Calculations on K₄Nb₃SbO₁₂ (R3m) with r2SCAN meta-GGA (remark: without LO-TO splitting) yield a highest zone-center phonon frequency of 880 cm-1. With r2SCAN meta-GGA, we obtain for HfMnH₇ (R3m) an energy above competing phases of 20 meV/atom. With r2SCAN meta-GGA, we obtain for La2PdGe6 (Cm) a formation energy of -0.59 eV/atom. Calculations on Al₃P₃N₈ (R-3m) with DFT (PBE) yield a theoretical band gap of 0.57 eV. Calculations on K₂PdH₂ (Fdd2) (gap: HSE06, wavelength: 589, thickness: 500) with r2SCAN with independent particles and HSE06's gap, where absorption reaches 1 per μm (remark: by direct transitions alone, 0.11 eV above the indirect gap) yield a photon energy at which absorption reaches 1 per μm of 2.37 eV. With r2SCAN+U, we obtain for Ca2TiTcO6 (P21/c) a density of 4.69 g/cm³ and an energy above competing phases of 3 meV/atom. Calculations on AgAl (P63/mmc) with DFT (PBEsol) yield an elastic constant C13 of 69.79 GPa, an elastic constant C33 of 201.1 GPa, an elastic constant C44 of 33.52 GPa, a Poisson's ratio (Hill average) of 0.367, a longitudinal speed of sound in a polycrystal of 4.596 km/s and a transverse speed of sound in a polycrystal of 2.104 km/s. Calculations on OsPb₂H₆ (Fm-3m) with G0W0 with spin-orbit coupling yield a theoretical band gap of 1.70 eV. With r2SCAN+U, we obtain for CoHfF₆ (P2₁/c) a density of 4.81 g/cm³ and an energy above competing phases of 16 meV/atom. With r2SCAN meta-GGA, we obtain for Li₂VBeH₆ (P-1) a lead of parallel spins over the best other order of -396 meV per magnetic atom. Calculations on LiMgB (F-43m) with DFT (PBEsol) yield a theoretical band gap of 0.00 eV. Calculations on a two-dimensional structure of YInSSe₂ (R3m) (2 layers) with PBE+D3(BJ) yield a cleavage energy of 0.37 J/m2. With r2SCAN meta-GGA, we obtain for Ba2CdAs2 (Cmc21) a density of 5.42 g/cm³, an energy above competing phases of -70 meV/atom and a cohesive energy of 3.34 eV/atom. Calculations on RbReO4 (I41/amd) with r2SCAN meta-GGA yield a density of 4.31 g/cm³, an energy above competing phases of 30 meV/atom and a cohesive energy of 5.30 eV/atom. As measured, RbReO4 (H0_4, I41/a) has a density of 4.99 g/cm³. With rev-vdW-DF2, we obtain for TiMoS₅ (Pmn2₁) a volume of 18.8 Å³/atom. With r2SCAN+rVV10, we obtain for K₂Ag₂SiS₄ (Fddd) a density of 3.50 g/cm³, an energy above competing phases of -2 meV/atom and a cohesive energy of 3.73 eV/atom. Calculations on LiAlSiS₄ (I-4) with DFT (PBE) yield a net magnetic moment of 0.00 μB/atom. With r2SCAN meta-GGA, we obtain for KNO₂ (potassium nitrite) (P2₁/c) a density of 2.01 g/cm³, an energy above competing phases of 16 meV/atom and a cohesive energy of 3.81 eV/atom. Experiment gives KNO2 (phase not stated) a density of 1.9 g/cm³ (specific gravity). Calculations on HfWRuC (P-6m2) with SCAN (remark: doubtful: it includes the strain energy of another functional's geometry) yield a formation energy of -0.28 eV/atom. With EAM (force field), we obtain for NiFe (P-6m2) a volume of 10.6 Å³/atom. Experiment gives NiFe (P4/mmm) a volume of 11.49 Å³/atom (diffraction). Calculations on Li₃Zn₂B₂O₅(BO₃) (Amm2) with r2SCAN meta-GGA yield a volume of 9.4 Å³/atom. Calculations on Zr₂PTe₂ (P-3m1) with DFT (PBEsol) yield a phonon-limited resistivity at 300 K along the best direction of 36.09 μΩ cm, a ratio of the highest to the lowest resistivity by direction of 6.65, a phonon-limited resistivity at 77 K by Ziman's formula of 7.70 μΩ cm, a rise of the phonon-limited resistivity with temperature at 300 K of 0.369 % per K, a Drude lifetime of the electrons at 300 K of 8.3 fs and a plasma energy in PBEsol of 3.43 eV. With r2SCAN+rVV10, we obtain for CsBiP₂S₆ (P2₁) a volume of 26.3 Å³/atom. With r2SCAN+U, we obtain for CoMn₂OsO₆ (P2₁/c) a volume of 10.6 Å³/atom.